Computed values

crystal  space group  case  expt.  functional  remark  result
NiAs-type RhTe  -  -  -  PET-OMAD-S (machine-learned potential)  -  elastic constant C44 35.71 GPa; Poisson's ratio (Hill average) 0.375; longitudinal speed of sound in a polycrystal 4.345 km/s; transverse speed of sound in a polycrystal 1.944 km/s; elastic Debye temperature 241.8 K
SnZnSe2  -  nanosheet, two layers, turned 180°, Se over Se  -  PET-OMAD-S+D3(BJ) (machine-learned potential)  -  binding energy of the two layers 0.360 J/m²
tetragonal ScMnCo2C  P4/mmm  -  -  r²SCAN  -  net magnetic moment 0.00 μB per atom
hexagonal ScMgGe  P63/mmc  -  -  GGA-PBEsol  without LO-TO splitting  highest zone-center phonon frequency 326 cm⁻¹
hexagonal close-packed Mg  -  -  -  GGA-PBE  doubtful  mean Fermi velocity 10.38 10⁵ m/s
SrCu  P63/mmc  wavelength: 555, thickness: 10  -  GGA-PBEsol  -  least plasma energy over polarisations 3.67 eV; ratio of the second-greatest to the greatest of the three principal plasma energies 0.93; reflectance at 555 nm 59 %; plasmonic quality −ε1/ε2 at 555 nm 1.04; lightness L* 82; redness a* 5
tetragonal NaAgO  I4/mmm  +1% uniaxial strain along [001]  -  GGA-PBE  -  static dielectric constant 6.7
hexagonal Zr5Rh3H  P63/mcm  -  -  r²SCAN  -  net magnetic moment 0.00 μB per atom
trigonal LiMgAlF6  P321  -  -  r²SCAN  -  density 3.19 g/cm³; energy above competing phases -12 meV/atom; cohesive energy 5.08 eV/atom
monoclinic AgBiO2  P21/m  -  -  HSE  -  theoretical band gap 2.32 eV
RhCuAl2  P4/mmm  -  -  PET-OMAD-S (machine-learned potential)  without LO-TO splitting  highest zone-center phonon frequency 364 cm⁻¹
LaAgTe2  P3m1  -  -  HSE  -  theoretical band gap 1.90 eV
orthorhombic YbNiC2  Amm2  -  -  r²SCAN  -  density 8.91 g/cm³; energy above competing phases -94 meV/atom; cohesive energy 5.84 eV/atom; states at Fermi level 1.19 per eV per atom
tetragonal KYSi2O6  P4/mmm  at 4 GPa  -  GGA-PBEsol  -  volume 9.2 Å³ per atom
cubic Ni3InN  Pm-3m  -  -  r²SCAN  -  volume 11.3 Å³ per atom
trigonal TlCuAu2S2  P-31m  -  -  HSE  -  net magnetic moment 0.00 μB per atom
cubic Li6BeO4  Fd-3m  temperature: 300, bands: hse06, carriers: holes, doping: 19  -  perturbation theory (r2SCAN)  -  electronic permittivity, as AMSET was given it 2.7
langbeinite-type Rb2Mg2Cr3O12  -  -  -  HSE  -  theoretical least direct gap 4.23 eV
hexagonal La5CuGe3  P63/mcm  -  -  r²SCAN  -  largest atomic moment 0.31 μB; magnetisation 0.08 T; size of the spin polarisation at Fermi level 62 %; lead of parallel spins over the best other order 14 meV per magnetic atom
rhombohedral VNbCN  R3m  -  -  GGA-PBEsol  -  formation energy -0.87 eV per atom
hexagonal HfWN2  P-6m2  -  -  GGA-PBEsol  -  density of states within about 0.2 eV of the Fermi level 0.170 states/eV per atom; mean Fermi velocity 2.804 10⁵ m/s; shear modulus (Hill average) 208.7 GPa; Young's modulus (Hill average) 514.4 GPa; elastic constant C11 600.2 GPa; elastic constant C12 191.6 GPa
tetragonal CaRhGe  P4/nmm  -  -  r²SCAN  -  density 5.91 g/cm³; energy above competing phases 13 meV/atom; cohesive energy 4.62 eV/atom; states at Fermi level 0.48 per eV per atom
trigonal U5ZrC3  P3m1  -  -  r²SCAN  -  volume 15.5 Å³ per atom
half-Heusler HfNiSn  F-43m  -  volume 18.76 Å³/atom (diffraction)  PW91  -  volume 19.0 Å³ per atom
trigonal In2Ga2As3Sb  P3m1  -  -  rev-vdW-DF2  -  theoretical band gap 0.00 eV
cubic MgO2  Pa-3  compare: mixture  formation enthalpy -148.9 kcal/mol (298 K)  DFT-LDA  -  volume in LDA 9.07 Å³ per atom; formation energy in LDA -2.038 eV per atom
orthorhombic Cs2AgF6  Cmc21  -  -  r2SCAN+rVV10  the magnetic order is undecided  net magnetic moment 0.00 μB per atom
rhombohedral ScGa2AlO6  R3  -  -  B3LYP  -  theoretical widest gap near the Fermi level 6.177 eV; theoretical gap between filled and empty levels 6.177 eV
tetragonal KBF4  I41/amd  -  -  r2SCAN+rVV10  -  net magnetic moment 0.00 μB per atom
orthorhombic SrMnSbAs  Imm2  -  -  r2SCAN+rVV10  -  density 5.56 g/cm³; energy above competing phases -4 meV/atom; cohesive energy 3.70 eV/atom; states at Fermi level 0.03 per eV per atom
trigonal Hg10Te9  P3m1  -  -  r²SCAN  -  net magnetic moment 0.00 μB per atom
rhombohedral InGaS2  R3m  nanosheet, 1 layer  -  PET-OMAD-S+D3(BJ) (machine-learned potential)  -  cleavage energy 0.45 J/m²